Computed values

HSE06 gives SiSn (space group #156) a frequency of the lowest Γ-point optical mode (negative values denote imaginary frequencies) of 43.59 1/cm.

PET-OMat-S (machine-learned potential) gives NiRh2Ti3 (space group #164) a frequency of the lowest Γ-point optical mode (negative values denote imaginary frequencies) of -122.8 1/cm.

PET-OMAD-S (machine-learned potential) gives Li3YSc2S3Te3 (space group #157) (under biaxial strain of -0.8% in the (10-10) plane) a frequency of the lowest Γ-point optical mode (negative values denote imaginary frequencies) of 60.96 1/cm.

r2SCAN+D3(BJ) predicts that TiPt2S3Se3 (space group #8) (-2.25% (001) biaxial strain, out-of-plane dimension fixed) has a frequency of the lowest Γ-point optical mode (negative values denote imaginary frequencies) of 29.35 1/cm.

PET-OMAD-S (machine-learned potential) predicts that AuAlS2 (space group I-42d) has a frequency of the lowest Γ-point optical mode (negative values denote imaginary frequencies) of -41.08 1/cm.

PBEsol gives NbGa (space group #63) a frequency of the lowest Γ-point optical mode (negative values denote imaginary frequencies) of 95.71 1/cm, an EPC constant λ of 0.174 and an electron MFP at room temperature of 13.77 nm.

PET-OMat-S (machine-learned potential) predicts that Sc6SbAs2Se3 (space group #12) has a frequency of the lowest Γ-point optical mode (negative values denote imaginary frequencies) of 74.32 1/cm.

PET-OMat-S+D3(BJ) (machine-learned potential) predicts that IO2F (iodyl fluoride) (space group #9) (under biaxial strain of +3% in the (010) plane) has a frequency of the lowest Γ-point optical mode (negative values denote imaginary frequencies) of 80.85 1/cm.

PBEsol predicts that Sr4OSe3 (space group R-3m) has a frequency of the lowest Γ-point optical mode (negative values denote imaginary frequencies) of 57.41 1/cm, a directionally averaged long-wavelength refractive index of 2.300 and a birefringence n∥ − n⊥ relative to the optic axis of -0.001.

r2SCAN predicts that monoclinic Cu2SiS3 (space group #9) (shear strain of +5.4% between the [010] and [100] directions) has a frequency of the lowest Γ-point optical mode (negative values denote imaginary frequencies) of 69.12 1/cm.

PBEsol gives NaScRuH6 (space group #216) (at the lattice parameters of NaYRuH6) a frequency of the lowest Γ-point optical mode (negative values denote imaginary frequencies) of 119.4 1/cm, an average ε∞ of 6.472, a directionally averaged long-wavelength refractive index of 2.544 and a birefringence n∥ − n⊥ relative to the optic axis of 0.000.

r2SCAN gives GaTaO4 (gallium tantalate) (space group #216) a frequency of the lowest Γ-point optical mode (negative values denote imaginary frequencies) of 18.62 1/cm, an average ε∞ of 2.248, a directionally averaged long-wavelength refractive index of 1.499 and a birefringence n∥ − n⊥ relative to the optic axis of 0.000.

rVV10 gives AsAt3 (space group #148) (under 6 GPa) a frequency of the lowest Γ-point optical mode (negative values denote imaginary frequencies) of 39.90 1/cm.

PBEsol predicts that Ba2SrInN (space group #123) has a frequency of the lowest Γ-point optical mode (negative values denote imaginary frequencies) of -118.7 1/cm.

r2SCAN gives HP3-silicon disulfide a frequency of the lowest Γ-point optical mode (negative values denote imaginary frequencies) of 125.1 1/cm, an average lattice thermal conductivity at room temperature of 14.59 W/(m K), a κL (⊥ c, 300 K) of 12.99 W/(m K), a lattice thermal conductivity in the c direction at room temperature of 17.80 W/(m K) and a directionally averaged lattice thermal conductivity at room temperature without isotope scattering of 14.87 W/(m K).

PBEsol gives MgZn2SeTe2 (space group #156) (uniaxial strain ε = +1.2% along [0001]) a frequency of the lowest Γ-point optical mode (negative values denote imaginary frequencies) of 37.96 1/cm, an average lattice thermal conductivity at room temperature of 6.088 W/(m K), a κL (⊥ c, 300 K) of 6.327 W/(m K), a lattice thermal conductivity in the c direction at room temperature of 5.609 W/(m K) and a directionally averaged lattice thermal conductivity at room temperature without isotope scattering of 6.288 W/(m K).

PET-OMAD-S (machine-learned potential) gives In4PSb3 (space group #160) a frequency of the lowest Γ-point optical mode (negative values denote imaginary frequencies) of 29.89 1/cm.

PBEsol gives Zn4OTe3 (space group P-43m) (-1.5% biaxial strain in the (001) plane) a frequency of the lowest Γ-point optical mode (negative values denote imaginary frequencies) of 56.77 1/cm.

MACE-MPA-0 (machine-learned potential) gives NaBTiO4 (space group #82) a frequency of the lowest Γ-point optical mode (negative values denote imaginary frequencies) of 115.0 1/cm.

MACE-MPA-0 (machine-learned potential) gives Si5C3 (space group R3m) (+2% uniaxial strain along [0001]) a frequency of the lowest Γ-point optical mode (negative values denote imaginary frequencies) of 94.12 1/cm.

PBEsol gives PbSiGe2 (space group #12) (uniaxial strain ε = +3% along [010]) a frequency of the lowest Γ-point optical mode (negative values denote imaginary frequencies) of 29.71 1/cm.

r2SCAN predicts that La2PtNiN (space group P4/mmm) has a frequency of the lowest Γ-point optical mode (negative values denote imaginary frequencies) of 26.73 1/cm.

HSE06 gives ZrSnO4 (space group Cmmm) (at 4 GPa) a frequency of the lowest Γ-point optical mode (negative values denote imaginary frequencies) of 117.5 1/cm.

PBEsol gives Rb2PbSb2 (space group #72) (at the lattice parameters of Cs2PbSb2) a frequency of the lowest Γ-point optical mode (negative values denote imaginary frequencies) of 31.85 1/cm.

PBEsol gives Mo6PtAg (space group #200) a frequency of the lowest Γ-point optical mode (negative values denote imaginary frequencies) of 98.09 1/cm, an EPC constant λ of 0.743 and an electron MFP at room temperature of 2.676 nm.

PBEsol gives Mg2Hg2Se3Te (space group R3m) a frequency of the lowest Γ-point optical mode (negative values denote imaginary frequencies) of 18.25 1/cm.

r2SCAN predicts that Ca3MgPNI2 (space group #6) has a frequency of the lowest Γ-point optical mode (negative values denote imaginary frequencies) of 56.74 1/cm, an average ε∞ of 5.426 and a directionally averaged long-wavelength refractive index of 2.329.

r2SCAN predicts that CrCuTe4 (space group P2/m) (-1.5% biaxial strain in the (100) plane) has a frequency of the lowest Γ-point optical mode (negative values denote imaginary frequencies) of 50.83 1/cm.

HISS predicts that Cu2AlBS4 (space group #82) (+1.6% (001) biaxial strain, out-of-plane dimension fixed) has a frequency of the lowest Γ-point optical mode (negative values denote imaginary frequencies) of 86.39 1/cm.

PBEsol gives rhombohedral LAO (uniaxial strain ε = +1.2% along [1-100]) a frequency of the lowest Γ-point optical mode (negative values denote imaginary frequencies) of 29.10 1/cm, an average lattice thermal conductivity at room temperature of 8.211 W/(m K), a κL (⊥ c, 300 K) of 7.811 W/(m K), a lattice thermal conductivity in the c direction at room temperature of 9.009 W/(m K) and a directionally averaged lattice thermal conductivity at room temperature without isotope scattering of 8.217 W/(m K). In experiments on unstrained LaAlO3 (R-3c), the thermal conductivity is 0.32 W/(cm K) (single crystal, substrate at superconducting YBCO bolometer operating temperature), the thermal conductivity is 11.5 W/(m K) (295 K, dc heated bar) and the thermal conductivity is 9 W/(m K) (295 K).

PBEsol gives GePb2Si2C4Sn (space group #1) (uniaxial strain ε = -0.5% along [001]) a frequency of the lowest Γ-point optical mode (negative values denote imaginary frequencies) of 84.45 1/cm.

PET-MAD-S 1.6 (machine-learned potential) predicts that SrAg4 (space group #139) has a frequency of the lowest Γ-point optical mode (negative values denote imaginary frequencies) of 70.70 1/cm.